| Crystal | Symmetry | Case | measured | Functional | Computed energy gap [eV] |
|---|---|---|---|---|---|
| orthorhombic Zn2MnPN4 | Amm2 | - | - | DFT-HSE06 | 1.07 |
| orthorhombic CsGd2CuS4 | Cmcm | - | - | DFT-HSE06 | 1.93 |
| monoclinic SrTi(PO4)2 | C2/c | - | SrTi(PO4)2 (phase not stated): optical gap = 3.6 eV (UV absorption edge, UV-Vis absorption) | GW (G0W0 from r²SCAN) | 5.54 |
| trigonal SnP2O6F2 | P-3 | - | - | DFT-HSE06 | 6.64 |
| trigonal LiRhTe2 | P-3m1 | - | - | r²SCAN+rVV10 | 0.00 |
| monoclinic Hf2TiNi2Rh2As4 | Pm | - | - | DFT-HSE06 | 0.00 |
| monoclinic AsSe2 | C2 | - | - | an optimally tuned hybrid with spin-orbit coupling | 1.92 |
| SiPN3 | Cc | - | - | DFT-HSE06 | 5.76 |
| monoclinic TiVMoSe4 | Cm | - | - | DFT-HSE06 | 0.32 |
| triclinic AsPTe2S4 | P1 | superlattice with 1/1 periodicity | - | MVS | 1.43 |
| triclinic C19H15ClN2O | P-1 | - | - | DFT-HSE06 | 3.02 |
| SrLaCuSeS2 | Cmcm | - | - | DFT-HSE06 | 2.25 |
| chalcopyrite MgSiN2 | I-42d | -2.4% biaxial strain in the (001) plane | unstrained MgSiN2 (wurtzite-type superstructure, orthorhombic, Pna21): band gap = 5.6 eV (powder, X-ray absorption and emission spectroscopy) | HSE06@PBE | 4.74 |
| monoclinic Ag2HgGeTeSe3 | Cm | - | - | DFT-HSE06 | 0.39 |
| Na3PdCr2Se6 | C2/m | - | - | DFT-HSE06 | 0.71 |
| Sr2Pb2YCu3O8 | Pmna | - | - | DFT-HSE06 | 2.43 |